First-principles data

We ran r2SCAN+U on Na2CrH2F8 in C2/m and found that its density is 2.97 g cm⁻³ and its signed distance to the hull of all other phases (positive above) is -16 meV/atom.
We ran r2SCAN+rVV10 on a (0001)-oriented CdI2-type MgCl2 surface and found that its E_vac − E_VBM is 8.46 eV.
When rutile SnO2 is calculated with GGA-PBEsol, the lowest Γ-point phonon frequency excluding acoustic modes (imaginary reported as negative) is 103.1 cm-1, the Tr(κL)/3 at room temperature is 37.74 W m-1 K-1, the lattice thermal conductivity perpendicular to the c axis at room temperature is 31.86 W m-1 K-1, the lattice thermal conductivity parallel to c (300 K) is 49.50 W m-1 K-1 and the average lattice thermal conductivity of the isotopically pure crystal at room temperature is 39.77 W m-1 K-1. In experiments on SnO2 (P42/mnm), the thermal conductivity is 0.311 W/(cm K) (ceramic, 315 K, 98 wt% SnO2, bulk density 6.5 g/cm3), the thermal conductivity is 55 W/(m K) (rutile, in the basal plane) and the thermal conductivity is 98 W/(m K) (along c, 300 K).
We ran MACE-MPA-0+D3(BJ) (machine-learned potential) on perovskite MgKF3 in Pm-3m, no. 221 and found that its V/N is 12.9 Å³ per atom. When it is measured, the volume is 12.70 Å³/atom (diffraction).
When cubic OsSi in P2_13, no. 198 (same cell size and shape as CoSi) is calculated with GGA-PBE, the calculated smallest direct gap is 0.322 eV. As measured, unstrained OsSi (cubic, P213) has a band gap of 0.34 eV.
When alpha-GaCuO2 (P = 20 GPa) is calculated with GGA-PBEsol, the bulk modulus B0 is 250 GPa. When GaCuO2 (delafossite, R-3m) at ambient pressure is measured, the bulk modulus is 202 GPa (powder).
When tetragonal Al2NiCo in P4/mmm, no. 123 is calculated with EAM (force field), the mixing enthalpy with respect to Pm-3m NiAl and Pm-3m CoAl is 32.77 meV/atom.
We ran r2SCAN+rVV10 on tetragonal MnLa2O4 in I4/mmm, no. 139 and found that its density is 6.80 g cm⁻³, its signed distance to the hull of all other phases (positive above) is 95 meV/atom, its cohesion energy is 6.48 eV/atom and its electronic density of states at the Fermi level N(EF) is 0.12 per eV per atom.
We ran GGA-PBEsol on NbMo3 in P4/mmm and found that its electron-phonon resistivity at 300 K is 4.5 μΩ-cm.
When orthorhombic CrSI in Pmmn, no. 59 is calculated with HSE, the calculated band gap Eg is 1.36 eV.
We ran r²SCAN on hexagonal ZnAuNb in P6_3/mmc, no. 194 and found that its density is 12.12 g cm⁻³, its signed distance to the hull of all other phases (positive above) is 66 meV/atom, its cohesion energy is 3.90 eV/atom and its electronic density of states at the Fermi level N(EF) is 0.62 per eV per atom.
We ran r²SCAN on cubic PdRuY2 in Fm-3m, no. 225 and found that its ΔHf is -0.62 eV/atom.
When hexagonal CdKSb in P-6m2, no. 187 is calculated with HSEsol, the magnetic moment per atom is 0.00 μB/atom.
When Te2S in C2 is calculated with r2SCAN+rVV10, the density is 5.31 g cm⁻³ and the cohesion energy is 2.68 eV/atom.
We ran GGA-PBEsol on double perovskite Ba2MgWO6 in Fm-3m and found that its lowest Γ-point phonon frequency excluding acoustic modes (imaginary reported as negative) is 118.6 cm-1, its Tr(κL)/3 at room temperature is 6.303 W m-1 K-1 and its average lattice thermal conductivity of the isotopically pure crystal at room temperature is 6.367 W m-1 K-1.
We ran r²SCAN on trigonal Ta7Ti4C7F2 in P3m1, no. 156 and found that its density is 10.71 g cm⁻³, its cohesion energy is 7.67 eV/atom and its electronic density of states at the Fermi level N(EF) is 0.32 per eV per atom.